First-principles data

delafossite LaCuO$_{2}$ (R-3m)
functional: DFT-r2SCAN
lattice parameter a: 3.844 Å
c: 16.95 Å
density: 5.384 g cm⁻³
mean NN distance: 1.964 Å
average nearest-neighbor distance around La (CN = 6): 2.443 Å
experiment: a = 3.833, c = 17.092 Å (delafossite)

chalcostibite copper antimony disulfide, [001] axis strained uniaxially by +1%
functional: DFT-r2SCAN
lowest Γ-point phonon frequency excluding acoustic modes (imaginary reported as negative): 35.50 cm^-1
direction-averaged lattice contribution to the thermal conductivity at 300 K: 3.219 W/(m·K)
average κ$_{L}$ at 300 K (isotopically pure): 3.229 W/(m·K)
experiment: unstrained CuSbS2 (Pnma): thermal conductivity 1.5 W/(m K) (300 K)

α-vanadium(V) oxide, Co substituting for vanadium (Co$_{\mathrm{V}}$)
functional: r²SCAN+rVV10 with HSE06 band edges
remark: further charges may be stable
E(-1/0) - E$_{VBM}$: 2.08 eV
E$_{CBM}$ - E(-1/0): 1.18 eV

BaSrSiS4 (P21/m)
functional: r²SCAN+rVV10
theoretical direct band gap deformation potential ∂E$_{g}$,dir/∂ln V: 0.25 eV
hydrostatic bulk modulus: 36.9 GPa

Ba$_{3}$Ga$_{3}$N$_{5}$ (C2/c)
functional: DFT-r2SCAN
Ga–N nearest-neighbor distance: 1.92 Å
Ba–N nearest-neighbor distance: 2.68 Å

τ-phase U$_{2}$Co$_{21}$B$_{6}$, dilute Mn impurity
functional: DFT-r2SCAN
remark: it replaces Co; with a chemical potential of 0.0 eV for the replaced atom
solution energy referenced to the solute's elemental chemical potential: -0.71 eV

diamond-cubic Ge (Fd-3m), S on Ge's site next to Sn on Ge's site
functional: DFT-HSE06
total magnetisation (charge state +2): 0 μB
total magnetisation (charge state +1): 1 μB
total magnetisation (charge state 0): 0 μB

BaMgO$_{2}$ (P3$_{1}$21)
functional: PBEsol+D3(BJ)
ΔH$_{f}$: -2.8 eV/atom